Simulation summary

* Sc2Bi (P4/nmm): r2SCAN d(log moment)/d(log volume) 1.20, K 67.4 GPa
* GaTa4Te8 (F-43m): r2SCAN+rVV10 d(log moment)/d(log volume) 5.70, K 69.0 GPa
* MnScSi2 (Pbam, #55): r2SCAN d(log moment)/d(log volume) 2.30, K 103 GPa
* RuCo3S8 (R-3, #148): r2SCAN d(log moment)/d(log volume) 1.14, K 127 GPa
* RuCuLa2O6 (C2/m, #12): r2SCAN d(log moment)/d(log volume) 0.06, K 136 GPa
* Ti4NbIn5 (P4/mmm): r2SCAN d(log moment)/d(log volume) 4.06, K 99.3 GPa
* RuCoCaGe2 (I-4m2, #119): r2SCAN d(log moment)/d(log volume) 11.2, K 103 GPa
* CoMn3 (P4/mmm, #123): r2SCAN d(log moment)/d(log volume) 0.75, K 104 GPa
* RhMn2Ta3 (P4/mmm, #123): r2SCAN d(log moment)/d(log volume) 2.74, K 250 GPa
* NiIrPt (P4mm): r2SCAN d(log moment)/d(log volume) 2.34, K 267 GPa
* YB (Pnma, #62): r2SCAN d(log moment)/d(log volume) -0.24, K 83.5 GPa
* Sc6SbO12 (R-3, #148): r2SCAN d(log moment)/d(log volume) 0.27, K 161 GPa
* Y2ScSi2 (P4/mbm): r2SCAN d(log moment)/d(log volume) 0.80, K 85.9 GPa
* CoMnCrSi (F-43m, #216): r2SCAN d(log moment)/d(log volume) 1.57, K 145 GPa
* VSe2 (C2/m, #12): r2SCAN+rVV10 d(log moment)/d(log volume) 0.76, K 29.9 GPa [lab value: VSe2 (1T trigonal, P-3m1): bulk modulus = 46.5 GPa (300 K, high-pressure powder x-ray diffraction)]